Simulation summary

With MACE-MPA-0 (machine-learned potential), we obtain for tetragonal HfCo4Ge6 (I-42m) a G_Hill of 62.38 GPa, an E_Hill of 163.8 GPa, a single-crystal elastic constant C11 of 250.6 GPa, a single-crystal elastic constant C12 of 84.11 GPa, a single-crystal elastic constant C13 of 99.23 GPa and a single-crystal elastic constant C33 of 247.1 GPa.
Calculations on cubic ErCu4Ag (F-43m) with r²SCAN yield a ħω_p (intraband, unscreened) of 3.88 eV, a lowest plasmon excitation energy of 10.24 eV, a quasi-static Q_LSPR (−ε_1/ε_2) at 633 nm of 0.07, a solar-weighted absorptance of an optically thick sample of 35 %, a daylight transmittance of a 10 nm film of 24 % and an average interband ε₂ between 800 and 2500 nm of 37.
Calculations on tetragonal Be12Ti (I4/mmm) with GGA-PBEsol yield a DOS within ~0.4 eV of E_F of 0.212 states/eV per atom.
With r2SCAN+rVV10, we obtain for monoclinic Cs4CmO4 (C2/m) a M_tot of 0.00 μB per formula unit.
With r²SCAN, we obtain for tetragonal La2GeMoO8 (I-4) a C11 of 197 GPa, a C12 of 124 GPa, a C13 of 91.2 GPa, a C33 of 186 GPa, a C44 of 34.0 GPa and a C66 of 47.1 GPa.
With HSE, we obtain for tetragonal In2NpO6 (P4_2/mnm) a calculated band gap of 3.4 eV.
Calculations on a B-on-N antisite in c-boron nitride (in the growth environment that most promotes this defect) with r2SCAN with HSE06 band edges yield a formation energy with the Fermi level at midgap of 5.13 eV.
Calculations on RbCa2GaO4 (Cmcm) with r2SCAN shifted to the HSE06 gap yield a direct-transition absorption onset at α = 1 × 10⁴ cm⁻¹ of 4.76 eV, a calculated absorption onset relative to the band gap of 0.25 eV, a direct-transition absorption onset at α = 10 × 10⁴ cm⁻¹ of 5.85 eV, a direct absorption coefficient at 589 nm of 0.00 per μm and an ideal solar cell efficiency for a 0.5 μm thick absorber with direct absorption only of 0.0 %.
With r2SCAN+U, we obtain for monoclinic V3Sb(PO4)4 (Pm) a ⟨V_Bader⟩(V) of 8.5 Å3, a ⟨V_Bader⟩(Sb) of 16.1 Å3, a ⟨V_Bader⟩(P) of 2.8 Å3 and a ⟨V_Bader⟩(O) of 15.1 Å3.
With r²SCAN, we obtain for hexagonal LuTa7O19 (P-6c2) an average phonon frequency of the Lu atoms of 92 1/cm, an average phonon frequency of the Ta atoms of 182 1/cm and an average phonon frequency of the O atoms of 462 1/cm.
With r2SCAN+rVV10, we obtain for RbAuSe2 (P4/mbm) a rubidium electric field gradient (V_zz) of 2.45 ×10²¹ V/m², an asymmetry parameter of the electric field gradient at Rb of 0.00, a size of the Rb NMR quadrupolar coupling C_Q of 7.92 MHz, a highest Rb NQR frequency of 3.96 MHz, a selenium electric field gradient (V_zz) of -38.8 ×10²¹ V/m² and an asymmetry parameter of the electric field gradient at Se of 0.08.
Calculations on hexagonal YRh2Sn (P6_3/mmc) with BEEF-vdW yield a DOS within ~0.4 eV of E_F of 0.735 states/eV per atom.
Calculations on trigonal RbLaZnBr6 (P-31c) with r2SCAN+rVV10 yield a formation energy relative to the convex hull of 104 meV/atom, a cohesive energy (E_coh) of 3.46 eV per atom and a mass per unit volume of 3.91 g/cm3.
With HSE, we obtain for rhombohedral yttrium cyanamide (R-3c) a calculated band gap of 5.2 eV.
Calculations on monoclinic TaRhPt4 (C2/m) with r²SCAN yield a volume of 15 Å^3/atom.
Calculations on Ba5La3Sb6 (P21) with r2SCAN+rVV10 yield a formation energy per atom of -1.3 eV per atom.
Calculations on the (111) surface of δ-TiH2 (Fm-3m) (7.6 Å film) with DFT-LDA yield an electron work function of 4.5 eV.
With GGA-PBEsol, we obtain for a (100)-oriented film of LaNi2SnP (with a thickness of about 11 Å, orientation given in the ordered crystal's own axes) a unit-cell parameter a of 4.258 Å, a unit-cell edge length b of 9.673 Å, a ⟨d_NN⟩ of 2.480 Å and a height difference Δz between the highest and lowest atoms of 8.935 Å.
Calculations on orthorhombic Yb2PdGe6 (Amm2) with r²SCAN yield an imaginary part of the interband dielectric function at 0.5 eV of 100, an imaginary part of the interband dielectric function at 0.75 eV of 69, an imaginary part of the interband dielectric function at 1 eV of 37, an imaginary part of the interband dielectric function at 1.25 eV of 30, an imaginary part of the interband dielectric function at 1.5 eV of 24 and an imaginary part of the interband dielectric function at 2 eV of 18.
With HSE, we obtain for orthorhombic Ag2Te2S5 (Ima2) a calculated band gap of 1.0 eV.
With MS2, we obtain for 1T-titanium(IV) selenide an orientation-averaged shear modulus G of 17.6 GPa, an isotropic modulus of elasticity E of 41.7 GPa, a Poisson's ratio (polycrystalline average) of 0.189, a single-crystal elastic constant C11 of 103 GPa, a single-crystal elastic constant C12 of 20.0 GPa and a single-crystal elastic constant C13 of 4.5 GPa. In experiments on it, the C11 is 120 GPa and the C12 is 42 GPa (trigonal, single crystal, inelastic neutron scattering).
Calculations on tetragonal europous bromide (P4/n) with r2SCAN+rVV10 yield an average electron effective mass of 0.83 m0.
Calculations on monoclinic Ca2Au3Zn2 (C2/m) with r²SCAN yield a size of the Zn NMR quadrupolar coupling C_Q of 7.26 MHz and a highest Zn NQR frequency of 2.18 MHz.
Calculations on Sc2HfS5 (Cmcm) with r2SCAN shifted to the HSE06 gap yield a static refractive index n(0) of 2.56, a high-frequency dielectric constant of 6.54, a refractive index at 589 nm of 2.80, an optical birefringence (λ → ∞) of 0.160, a double refraction for 589 nm light of 0.220 and a direct-transition absorption onset at α = 1 × 10⁴ cm⁻¹ of 2.86 eV.